DFT results

Calculations on NaAgI2 (P4/mmm) with r2SCAN yield a magnetic moment per atom of 0.00 μB per atom.
With scattering in proportion to the density of states in r²SCAN with spin-orbit coupling, we obtain for 1T-HfS2 (P-3m1) a thermopower at 600 K for electron doping of 10²¹ cm⁻³ in the DOS scattering model of -104 μV/K and a Seebeck coefficient α with DOS-proportional scattering at a p-type doping level of 10²¹ cm⁻³ and 600 K of 51 μV/K.
Calculations on SrNi4PtSb3 (Amm2) with r2SCAN yield a mass per unit volume of 8.81 g/cm3, a decomposition energy ΔE_d (compound minus competing phases) of 61 meV/atom, an E_coh of 4.16 eV atom⁻¹ and a DOS(E_F) of 0.47 per eV per atom.
Calculations on cubic perovskite CsSnCl3 with evGW0 yield a calculated energy gap of 1.82 eV. In the lab, it shows a band gap of 2.83 eV (cubic perovskite, powder, 300 K, UV-visible diffuse reflectance).
Calculations on WS2 (P6_3/mmc) with r2SCAN yield an electron effective mass m* of 0.48 m₀.
Calculations on BaIrSi3 (I4mm) with r2SCAN yield an E_f of -0.56 eV atom⁻¹.
Calculations on Cs2ThCl6 (P-3m1) with LDA yield an inverse absorption coefficient α⁻¹ at 30.4 nm from time-dependent density functional theory of 90.4 nm, an inverse absorption coefficient α⁻¹ at 58.4 nm from time-dependent density functional theory of 12.3 nm, a TDDFT reflectance at 30.4 nm of 0.48 %, a TDDFT reflectance at 58.4 nm of 6.7 % and an optical penetration depth at 30.4 nm divided by that at 58.4 nm of 7.4.
Calculations on ScGa2AlN4 (P-42m) with PBEsol yield a directionally averaged hole effective mass (harmonic mean) of 1.616 m₀, an isotropic shear modulus μ (Hill approximation) of 74.31 GPa, an aggregate Young's modulus Y (VRH) of 195.5 GPa, an elastic stiffness constant C11 of 238.1 GPa and an elastic stiffness constant C12 of 149.9 GPa.
Calculations on Tl3BaInTe3 (Fmm2) with r²SCAN+rVV10 yield a V/N of 35.0 Å³/atom.
Calculations on TlTaBr8 (P-1) with r2SCAN yield a clamped-ion dielectric permittivity ε(∞) of 5.10.
With HSE (25% exact exchange, 33% in cubic BN) defect energies in mass action, we obtain for BAs doped to 10^18.83 cm⁻³ with beryllium, grown at 900 °C in 10^−1 bar of hydrogen with the anion chemical potential a fraction 0 of the way from the anion-poor to the anion-rich limit, and subsequently annealed at 600 °C (remark: an upper limit) a log₁₀ of the charge carried by compensating defects in e per cm³ of 12.
With VASP (HSE06 on PBE+U geometries), we obtain for Al9Ga14In13N36:Ba (10 nm thick) a defect level above the VBM of 1.068 eV, a log10 of the SRH recombination lifetime of -5.98 s and a log₁₀ η_int at 10 A/cm² of 1.91 %.
With PBEsol, we obtain for ScInN2 (R-3m) a softest optical mode frequency at q = 0 (negative if unstable) of 133.2 1/cm, a mean electronic dielectric constant ε_∞ of 9.088, an orientation-averaged phonon thermal conductivity at 300 K of 11.92 W/(m K), a lattice thermal conductivity κ_⊥ (normal to c) at 300 K of 12.47 W/(m K), a c-axis κ_lat at 300 K of 10.83 W/(m K) and a mean κ_lat of the monoisotopic crystal at T = 300 K of 11.93 W/(m K).
Calculations on InCl (Cmcm) with r2SCAN (remark: without LO-TO splitting) yield a highest-frequency Γ mode without LO–TO splitting of 134 1/cm.
Calculations on K2Os2O3F9 (R3) with r²SCAN+rVV10 yield a mass per unit volume of 5.02 g/cm3, a decomposition energy ΔE_d (compound minus competing phases) of -30 meV/atom and an E_coh of 4.37 eV atom⁻¹.
Calculations on CsHg2Zn2Sb3 (P63/mmc) with r²SCAN+rVV10 yield a magnetic moment per atom of 0.00 μB per atom.
Calculations on ZrIr (P6_3/mmc) with PBE yield an E_f of -0.77 eV atom⁻¹.
Calculations on MgRh3SiB (P-62m) with r2SCAN yield a magnetic moment per atom of 0.00 μB per atom.
Calculations on Hf3Ge2SiTe3 (Pmmn) with r²SCAN+rVV10 yield a mass per unit volume of 8.96 g/cm3, a decomposition energy ΔE_d (compound minus competing phases) of 2 meV/atom, an E_coh of 5.29 eV atom⁻¹ and a DOS(E_F) of 0.20 per eV per atom.
Calculations on CsCuF6 (R-3m) with r2SCAN yield a mass per unit volume of 3.82 g/cm3, a decomposition energy ΔE_d (compound minus competing phases) of 35 meV/atom and an E_coh of 2.87 eV atom⁻¹.
Calculations on MgZnO2 (P4/mmm) with LDA yield a V/N of 9.4 Å³/atom.
Calculations on GaOI (Pca2_1) with r2SCAN yield an effective hole mass m_h* along the direction of largest mass of 19.38 m₀, a splitting between the top two valence bands at the VBM of 0.25 eV, a smallest splitting between the lowest and next conduction bands near the conduction band minimum of 2.55 eV, a smallest energy separation to the next band among states near the valence band maximum of 0.11 eV, an absolute CBM offset between spin channels of 0.00 eV and a magnitude of the exchange splitting of the valence band edge of 0.00 eV.
With r²SCAN+U, we obtain for Mn3O5 (C2/m) an E_f of -1.85 eV atom⁻¹.
Calculations on PbHgI4 (C2/m) with HSE06 yield a calculated smallest direct gap of 2.29 eV and a bandgap calculated with spin–orbit coupling (SOC) of 1.63 eV.